First-principles data

DFT-r2SCAN run on orthorhombic copper manganese platinum sulfide CuMnPtS₄ (space group No. 74) finished: average volume of copper atoms by Bader partitioning = 13.9 Å^3, average volume of manganese atoms by Bader partitioning = 9.9 Å^3, average volume of platinum atoms by Bader partitioning = 15.7 Å^3, average volume of sulfur atoms by Bader partitioning = 20.9 Å^3
DFT-HSE06 run on tetragonal rubidium manganese hydride Rb₃MnH₅ (space group No. 140), neutral V(Mn) defect, 36-atom supercell (remark: not the ground state) finished: net magnetic moment of the simulation cell (spin only) = 13 Bohr magnetons, max. atomic spin moment ms = 3.826 Bohr magnetons
r²SCAN+U run on SrCaFeO4 (space group I4mm) finished: ratio of absorption cross-section to particle volume for a small sphere suspended in water at wavelengths of 400 to 700 nm = 8.0 μm²/μm³, ratio of absorption cross-section to particle volume for a small sphere suspended in water at wavelengths of 700 to 1350 nm = 17 μm²/μm³
DFT-r2SCAN run on ScZn11 (space group I41/amd) finished: modulus of elasticity in shear = 42.9 GPa, Young's modulus E = 112 GPa, negative ratio of transverse to axial strain = 0.31, mass per unit volume = 7.11 g cm⁻³, B = 97.4 GPa, universal anisotropy index A^U = 0.42
r²SCAN+rVV10 run on triclinic C₁₂H₁₃NO₃RuSi (space group No. 2) finished: electron effective mass me* at 12° from c = 6.4 m0, electron effective mass along a direction 22° from [1−10] = 11 m0, electron effective mass along a direction 18° from [11−1] = 39 m0
DFT-PBEsol run on cubic titanium ditelluride (space group No. 227) finished: volume per atom = 26.2 Å3/atom [measured: TiTe2 (P-3m1): volume = 26.76 Å³/atom (diffraction)]
DFT-r2SCAN run on tetragonal Sr-Ir-In-Ga compound Sr₂Ir₄InGa₃ (space group No. 115) finished: N(EF) = 0.38 per eV per atom
DFT-r2SCAN run on Gd2Ir3Al9 (space group Cmcm) finished: occupation n_3p per Al atom = 2.1, mean energy of the filled aluminum 3p states measured from the Fermi level = -3.54 eV
PBE0 run on monoclinic yttrium oxysulphide (space group No. 15) finished: calculated minimum direct band gap = 5.092 eV
r²SCAN+rVV10 shifted to the HSE06 gap run on monoclinic C₆H₈Cl₂N₄O₈ (space group No. 14) finished: refractive index at 589 nm in a direction 48° from the a axis = 1.56, refractive index along the b axis at 589 nm = 1.79, index of refraction at 589 nm for light polarized 23° from the c-axis = 1.84
DFT (LDA) run on TaWV2S8 (space group Pmm2), +0.8% biaxial strain in the (010) plane finished: D(E) averaged from about 0.4 eV below to about 0.4 eV above EF = 0.609 states/eV per atom, max. atomic spin moment ms = 0.001 Bohr magnetons
r²SCAN+rVV10 run on monoclinic C₁₄H₁₅NO₇ (space group No. 4) finished: N-site Vzz = 5.42 ×10²¹ V/m², N quadrupolar asymmetry parameter ηQ = 0.97, unsigned quadrupole coupling constant (QCC) of N = 2.68 MHz, frequency of the uppermost N NQR line = 2.66 MHz